Simulation summary

Calculations on titanium indium fluoride (TiInF6) [R-3m, #166] with PBEsol yield a spin polarization P close to the Fermi level of 6.31 %.

With HSE06, we obtain for the (100) face of titanium vanadium oxide (TiVO4) [Pmma, #51] (7.6 Å film) a spin polarization P close to the Fermi level of 100 %.

Calculations on a Mg-on-Si substitution in cobalt nickel silicide (CoNiSi) [Pnma, #62] (1 in 8) with HSE06 yield a spin polarization P close to the Fermi level of 1.77 %.

Calculations on strontium ruthenium iron oxide (Sr4RuFe3O12) [P4/mmm, #123] with r²SCAN yield a spin polarization P close to the Fermi level of 21.56 % and a max. atomic spin moment m_s of 3.813 μB.

Calculations on ordered Nb0.75Ta0.25Co [P4/mmm, #123] with r²SCAN (remark: doubtful) yield a spin polarization P close to the Fermi level of 25.15 %.

Calculations on lanthanum chromium copper phosphide (La2CrCu3P4) [P-4m2, #115] with r²SCAN yield a spin polarization P close to the Fermi level of 8.04 % and a max. atomic spin moment m_s of 3.827 μB.

Calculations on Y2TiIn2 [Immm] with r²SCAN yield a spin polarization P close to the Fermi level of 40.97 %, a Drude plasma energy ħω_p averaged over directions of 2.418 eV and a direction-averaged ρλ of 32.90 10⁻¹⁶ Ω m².

With r²SCAN, we obtain for a neutral O vacancy in GdSnO [P4/nmm] (24-atom cell) a spin polarization P close to the Fermi level of 13.18 % and a max. atomic spin moment m_s of 6.823 μB.

Calculations on vanadium oxide (V4O9) [Pnma, #62] (+1.5% uniaxial strain along [010]) with TM yield a spin polarization P close to the Fermi level of 80.49 % and a max. atomic spin moment m_s of 1.109 μB.

In experiments on unstrained CoNi3 (alloy, Fm-3m), the ordered moment is 1.9 μB (for Co, neutron diffuse scattering). With HSE06, we obtain for the Co-Ni compound CoNi3 [P-6m2, #187] (+0.5% biaxial strain in the (0001) plane) a spin polarization P close to the Fermi level of -55.95 % and a max. atomic spin moment m_s of 2.148 μB.

With PBEsol, we obtain for Sr2NiZn2P3 [P63/mmc] (remark: doubtful) a spin polarization P close to the Fermi level of -1.94 %.

With r²SCAN, we obtain for Ni5Cu7 [P3m1] (+2.4% biaxial strain in the (0001) plane) (remark: doubtful: the run may have ended in a false, metastable or unconverged electronic or spin state) a spin polarization P close to the Fermi level of -36.34 %.

With HISS, we obtain for Ni6SiGa [P4/mmm, #123] a spin polarization P close to the Fermi level of 98.90 % and a max. atomic spin moment m_s of 0.670 μB.